DFT results

[an estimate of Ce³⁺'s light (r2SCAN+U ΔSCF and a learned potential's force constants)] Al₃BaLiN₄ in I4₁/a: estimated Ce³⁺ Stokes shift = 0.11 eV, predicted full width at half maximum of each of the two Ce³⁺ emission sub-bands at 300 K = 139 meV
[an estimate of Ce³⁺'s light (PBEsol ΔSCF and a learned potential's force constants)] Gd3YO6 in R-3: estimated Ce³⁺ Stokes shift = 0.19 eV, predicted full width at half maximum of each of the two Ce³⁺ emission sub-bands at 300 K = 188 meV